DFT results

Compound	Space group	System	experiment	Theory	Remark	Result
BaMg2MnSe4	Cmcm, no. 63	-	-	r2SCAN+rVV10	-	electron density of states mass 0.94 m_e; effective density of conduction states at 300 K 2.3e+19 per cm³; distance to the next conduction band of its spin 0.06 eV; hole mass 1.6 m_e; hole density of states mass 2.8 m_e; effective density of valence states at 300 K 1.2e+20 per cm³
rock-salt RbBr	Fm-3m	-	bulk modulus = 13 GPa (NaCl structure, 298 K, adiabatic)	optB88-vdW	-	bulk modulus 16 GPa
CdGa4As4Se	R3m, no. 160	selenium on the arsenic site (Se(As)), 3a site (0, 0, 0.05), most favorable growth conditions for the defect	-	r2SCAN with HSE06 band edges	-	formation energy with Fermi level at valence band top (charge +1) -0.58 eV; formation energy with Fermi level at valence band top (charge 0) 0.53 eV
α-cobalt	P63/mmc, no. 194	-	ordered moment = 1.71 μB (powder, for Co)	HSE06	doubtful: the run may have ended in a false, metastable or unconverged electronic or spin state	density of states within about 0.2 eV of the Fermi level 0.523 states/eV per atom; spin polarisation near the Fermi level -61.27 %; largest spin moment on one atom 2.030 μB